{"formula": "SnNa2K3P3", "sg": "Cmce", "case": "antisite potassium on the sodium sublattice, site 8d at 0.24 0 0", "xc": "r²SCAN+rVV10 with HSE06 band edges", "donor level (+/0) above E_v [eV]": 0.20, "donor level (+/0) below E_c [eV]": 1.62}
{"formula": "CoW3N6", "sg": "Cm", "xc": "r2SCAN", "shear modulus μ [GPa]": 128, "Young's modulus E [GPa]": 320}
{"formula": "ScMg2Bi", "sg": "P4/mmm", "xc": "r2SCAN", "elastic stiffness C11 [GPa]": 80.5, "elastic stiffness C12 [GPa]": 49.3, "elastic stiffness C13 [GPa]": 36.7, "elastic stiffness C33 [GPa]": 53.7, "elastic stiffness C44 [GPa]": 18.7, "elastic stiffness C66 [GPa]": 32.1}
{"formula": "WRbO3", "sg": "Pm-3m", "xc": "PBEsol", "shear modulus μ [GPa]": 139, "Young's modulus E [GPa]": 344}
{"formula": "Be2InO2(PO4)", "sg": "C2/c", "xc": "r²SCAN shifted to the HSE06 gap", "static index of refraction (electronic only)": 1.67, "high-frequency dielectric constant": 2.78, "RI at 589 nm": 1.68, "long-wavelength birefringence": 0.053, "birefringence (λ = 589 nm)": 0.056, "Abbe number V_d": 60}
{"formula": "CsTl(SO4)2", "sg": "R-3", "xc": "r2SCAN", "in-plane (ab) electron effective mass [m_0]": 1.6, "electron effective mass along the c axis [m_0]": 3.2}
{"formula": "Ni12Ge3Sb", "sg": "P4/mmm", "xc": "r2SCAN", "L*": 85, "a*": 0.00, "b* value": 9, "colour coordinate C* (CIELAB)": 9}
{"formula": "ZnLaCsTe3", "sg": "Cmcm", "expt.": "band gap = 2.12 eV (orthorhombic, approximate)", "xc": "G0W0 with spin-orbit coupling", "calculated VBM–CBM gap [eV]": 2.52}
{"formula": "Cd5HgS3Te3", "sg": "Cm", "case": "-0.8% biaxial strain in the (001) plane", "xc": "Stillinger-Weber (force field)", "strain energy per atom [meV atom⁻¹]": 0.995, "mean in-plane stress σ_∥ (positive = tensile) [GPa]": -0.693}
{"formula": "CaSnAs", "sg": "P4/nmm", "xc": "r²SCAN+rVV10", "L*": 71, "a*": 1, "b* value": 6, "colour coordinate C* (CIELAB)": 6}
{"formula": "CrVB2O6", "sg": "R-3", "case": "temperature: 300", "xc": "Boltzmann equation in r²SCAN+U", "mean phonon Γ/ω at 300 K (r2SCAN+U BTE) [%]": 0.51, "coherence fraction κ_C/κ_L at 300 K (r2SCAN+U, BTE) [%]": 0.71}
{"formula": "ZnVSF5", "sg": "P-1", "xc": "r2SCAN", "net magnetic moment μ [μ_B/atom]": 0.00}
{"formula": "B-type aluminum metaphosphate", "expt.": "volume = 13.98 Å³/atom (296 K, diffraction)", "xc": "r2SCAN", "V/N [Å³/atom]": 14.1}
{"formula": "FeSeS", "sg": "P21/c", "xc": "r2SCAN", "maximum phonon frequency [cm⁻¹]": 417, "highest zone-centre LO frequency [cm⁻¹]": 417, "average phonon frequency ⟨ω⟩ [cm⁻¹]": 268, "T_D derived from the average phonon frequency [K]": 515, "largest phonon band gap [cm⁻¹]": 0, "zero-point energy (ZPE) [meV atom⁻¹]": 49.9}
{"formula": "C21H14N2O2", "sg": "P-1", "xc": "r²SCAN+rVV10 shifted to the HSE06 gap", "static index of refraction (electronic only)": 2.11, "high-frequency dielectric constant": 4.47, "RI at 589 nm": 2.14, "long-wavelength birefringence": 0.781, "birefringence (λ = 589 nm)": 1.065, "threshold energy for direct absorption of 1 per micrometer [eV]": 1.88}
{"formula": "Al2Ta3C", "sg": "P4132", "case": "(001) slab, 5.3 Å film", "xc": "r²SCAN+SOC", "surface energy [J/m^2]": 2.98}
{"formula": "UNI", "sg": "P4/nmm", "xc": "r²SCAN+rVV10", "L*": 51, "a*": 7, "b* value": -7, "colour coordinate C* (CIELAB)": 10}
{"formula": "RuLa5Te4", "sg": "I4/m", "xc": "r²SCAN+rVV10", "L*": 64, "a*": 3, "b* value": -2, "colour coordinate C* (CIELAB)": 4}
{"formula": "K5TlCO3Se3", "sg": "P-1", "xc": "r2SCAN", "main component V_zz of the EFG tensor at Tl [×10²¹ V/m²]": 21.9, "η_Q(Tl)": 0.62, "main component V_zz of the EFG tensor at C [×10²¹ V/m²]": 3.04, "η_Q(C)": 0.08}
{"formula": "Ti6Mn9Ga2Si", "sg": "C2221", "xc": "r2SCAN", "volumetric mass density [g/cc]": 6.04, "cohesion energy [eV atom⁻¹]": 4.03, "DOS at the Fermi level [per eV per atom]": 0.55}
{"formula": "AlCu5", "sg": "P-62m", "case": "(11-20) slab", "xc": "r2SCAN", "surface energy [J/m^2]": 1.58}
{"formula": "MoK2F5", "sg": "C2/c", "xc": "r²SCAN+U shifted to the HSE06 gap", "static index of refraction (electronic only)": 1.48, "high-frequency dielectric constant": 2.20, "RI at 589 nm": 1.49, "long-wavelength birefringence": 0.019, "birefringence (λ = 589 nm)": 0.019, "Abbe number V_d": 59}
{"formula": "LaHPo", "sg": "P-6m2", "case": "lanthanum vacancy, in the growth that favours it most", "xc": "r²SCAN with HSE06 band edges", "defect formation energy at mid-gap [eV]": 3.82}
{"formula": "lithium fluoride (100) on Rb2PtS2(011)", "xc": "r²SCAN+rVV10 with HSE06 band edges", "hole barrier from LiF into Rb2PtS2 [eV]": -5.73, "electron barrier from Rb2PtS2 into LiF [eV]": 3.71}
{"formula": "Mo2WS6", "case": "atomically thin sheet, +1.5% biaxial strain in its plane", "xc": "GW (G₀W₀@r²SCAN)", "calculated E_g^dir [eV]": 2.321}
{"formula": "a-Zr0.8Hf0.2O2/indium arsenide heterojunction", "xc": "r²SCAN with hybrid band edges", "remark": "a learned potential made the glass; this method failed its lab check", "CBO (Zr0.8Hf0.2O2 relative to InAs) [eV]": 2.753, "VBO (barrier for holes) [eV]": 2.535}
{"formula": "GeSi4H2", "sg": "Cmcm", "xc": "r²SCAN+D4", "volumetric mass density [g/cc]": 2.49, "E_hull (compound itself excluded from the hull) [meV atom⁻¹]": 32}
{"formula": "Cs2NaGaF6", "sg": "R-3m", "xc": "r2SCAN", "number of 2p electrons per fluorine atom in filled states": 5.7, "barycentre of the filled part of the F 2p band referenced to the valence band edge E_v [eV]": -0.90}
{"formula": "β-NaFeO2-type lithium thiogallate", "case": "at 300 K", "xc": "r2SCAN", "frequency below which phonons contribute 50% of κ_L [cm⁻¹]": 54, "frequency below which phonons contribute 90% of κ_L [cm⁻¹]": 116}
{"formula": "SnPdS", "sg": "Pca21", "case": "positive charge carriers (holes)", "xc": "r²SCAN with spin–orbit coupling", "remark": "The undoped crystal's own electrons and holes change the coefficient by 10 μV/K or more up to 10¹⁹ per cm³ at 300 K, up to 10²⁰ at 600 K and up to 10²⁰ at 900 K, and the second set's often at heavier doping and lower temperature too. Those values, of which some even have their sign reversed, hang on the gap, and on giving electrons and holes the same relaxation time. r2SCAN usually makes a gap too narrow. HSE06 gives these bands a gap of 0.33 eV", "S (600 K, doping 1e+18 cm⁻³) [uV/K]": -72, "S (600 K, doping 1e+19 cm⁻³) [uV/K]": 14, "S (600 K, doping 1e+20 cm⁻³) [uV/K]": 246, "S (600 K, doping 1e+21 cm⁻³) [uV/K]": 104}
{"formula": "Al5Ga3Sr2", "sg": "C222", "xc": "r2SCAN", "density of electronic states g(E) within roughly 0.4 eV on either side of the Fermi level [states/eV per atom]": 0.235}
{"formula": "ZnSr3O4", "sg": "Pm-3m", "xc": "HSE06", "calculated E_g^dir [eV]": 1.332, "direction-averaged hole mass m_h (harmonic mean) [m_0]": 0.924}